Calculated properties

PET-OMAD-S (machine-learned potential) predicts that MgO (space group P6_3/m, no. 176) has a minimum optical phonon frequency ω_min at the Γ point (imaginary modes negative) of 129.2 cm⁻¹, a linear CTE α_avg (300 K) of 3.516 ppm/K, a mean Gruneisen parameter ⟨γ⟩ (300 K) of 0.450, a molar heat capacity at constant pressure and 300 K of 36.84 J/(mol K) and a S_298.15 of 32.20 J/(mol K). In the lab, MgO (Fm-3m) shows a linear thermal expansion coefficient of 10.8 10⁻⁶/K (295 K, compiled room-temperature measurements), a Grüneisen parameter of 1.55 (thermodynamic, from αK_T/ρC_V), a heat capacity of 38.78 J/(mol K) and a standard entropy of 26.94 J/(mol K) (298.15 K).

DFT (r2SCAN) gives Sc6Fe2Sn (space group Immm) an energy above hull (E_hull) of 51 meV per atom, an E_coh per atom of 4.31 eV/atom, a density of states at the Fermi energy of 0.73 per eV per atom, an unrenormalised electronic heat capacity coefficient of 15.48 mJ/(mol K²), a density of 4.40 g/cm³ and a DFT+SOC formation energy of -0.230 eV/atom.

DFT (r2SCAN) gives ScPd4Cu (space group Cmmm) an energy above hull (E_hull) of 59 meV per atom, an E_coh per atom of 4.61 eV/atom, a density of states at the Fermi energy of 0.31 per eV per atom, an unrenormalised electronic heat capacity coefficient of 4.38 mJ/(mol K²) and a density of 9.88 g/cm³.

DFT (r2SCAN) gives V2Ni5Ir (space group Pbam) an energy above hull (E_hull) of 30 meV per atom, an E_coh per atom of 5.21 eV/atom, a density of states at the Fermi energy of 0.88 per eV per atom, an unrenormalised electronic heat capacity coefficient of 16.64 mJ/(mol K²), a density of 10.62 g/cm³ and a DFT+SOC formation energy of -0.248 eV/atom.